Calculations on CaSb (P6_3/mmc) (+4.5% (0001) biaxial strain) with HSE06 hybrid DFT yield an average volume per atom of 35.0 Å3/atom. Calculations on RuTi5 (Cmmm) with DFT (PBEsol) yield an average volume per atom of 15.7 Å3/atom. With DFT (PBEsol), we obtain for chalcopyrite AlCuS2 (+0.5% (001) biaxial strain) an average volume per atom of 18.1 Å3/atom. Experimentally, unstrained AlCuS2 (I-42d) has a volume of 18.57 Å³/atom (diffraction). With WC, we obtain for PbAlMn (I4mm) an average volume per atom of 18.9 Å3/atom. With r2SCAN meta-GGA, we obtain for ScZrNiRu (F-43m) an average volume per atom of 16.5 Å3/atom. Calculations on Rh2WMg (P4/mmm) (+3% (100) biaxial strain) with r2SCAN+SOC yield an average volume per atom of 15.4 Å3/atom. With GFN1-xTB (tight binding), we obtain for Pb7Se3Te4 (R-3m) an average volume per atom of 28.2 Å3/atom. With r2SCAN meta-GGA, we obtain for Pd2AgAu (Imma) an average volume per atom of 16.1 Å3/atom. Calculations on Ba3Si4Se (R3c) with r2SCAN meta-GGA yield an average volume per atom of 32.0 Å3/atom. With r2SCAN+rVV10, we obtain for InSb2Se3 (P-3m1) an average volume per atom of 27.5 Å3/atom. Calculations on Cu2NdGe2 (I4/mmm) with r2SCAN meta-GGA yield an average volume per atom of 17.4 Å3/atom. With SevenNet-0 (machine-learned potential), we obtain for Y2PrMg5 (I4/mmm) (at p = 4.5 GPa) an average volume per atom of 24.5 Å3/atom. With r2SCAN meta-GGA, we obtain for Zn3NiTi (Pm-3m) an average volume per atom of 13.7 Å3/atom. With HSE06+D3, we obtain for HfI2 (P6_3/mmc) an average volume per atom of 27.8 Å3/atom. Calculations on KNaNpBr6 (P-31c) with r2SCAN+U yield an average volume per atom of 37.2 Å3/atom. With r2SCAN+D3(BJ), we obtain for NbBS (R-3m) an average volume per atom of 13.9 Å3/atom. With MACE-MPA-0 (machine-learned potential), we obtain for GaInZnCu4Mn (P4mm) (2/2 superlattice) (remark: doubtful: it relaxed to a cell whose proportions differ from the given one's by over 8%) an average volume per atom of 14.2 Å3/atom. With r2SCAN meta-GGA, we obtain for Pt4SrB4 (I4/m) an average volume per atom of 13.8 Å3/atom. With PBE0, we obtain for NbZrAcO6 (P2_1/c) an average volume per atom of 13.9 Å3/atom. With PET-OMAD-S+D3(BJ) (machine-learned potential), we obtain for GaAsS4 (I-4) (remark: doubtful: it relaxed to a cell whose proportions differ from the given one's by over 8%) an average volume per atom of 21.1 Å3/atom. Calculations on ZrCu4Se4 (I-42m) with r2SCAN meta-GGA yield an average volume per atom of 20.8 Å3/atom. With PBE0, we obtain for Cr3Si (Pm-3n) an average volume per atom of 14.5 Å3/atom. In the lab, Cr3Si (Pm-3n) shows a volume of 11.81 Å³/atom (diffraction). Calculations on Mn2SrAs2 (Pnma) with r2SCAN meta-GGA yield an average volume per atom of 22.5 Å3/atom. With r2SCAN+rVV10, we obtain for C6H5N3O2 (P2_12_12_1) an average volume per atom of 9.5 Å3/atom. When C6H5N3O2 (P212121) is measured, the volume is 10.03 Å³/atom (296 K, diffraction). Calculations on CuRu (Pmma) with r2SCAN+rVV10 yield an average volume per atom of 12.6 Å3/atom. With r2SCAN meta-GGA, we obtain for InAl3AsSb3 (Pmm2) an average volume per atom of 29.0 Å3/atom. With r2SCAN+rVV10, we obtain for IrLu2MgO6 (R-3) an average volume per atom of 11.5 Å3/atom. With r2SCAN+rVV10, we obtain for ScBi2LaO6 (P1) an average volume per atom of 14.7 Å3/atom. With SCAN+rVV10, we obtain for GaYLa2 (P4/mmm) an average volume per atom of 28.2 Å3/atom. Calculations on W5SrGe3 (P-1) with r2SCAN meta-GGA yield an average volume per atom of 19.4 Å3/atom. Calculations on Cm2Se2S (Cmcm) with r2SCAN+rVV10 yield an average volume per atom of 25.8 Å3/atom. Calculations on PtBa2O2F2 (I4/mmm) with SevenNet-l3i5 (machine-learned potential) yield an average volume per atom of 18.1 Å3/atom.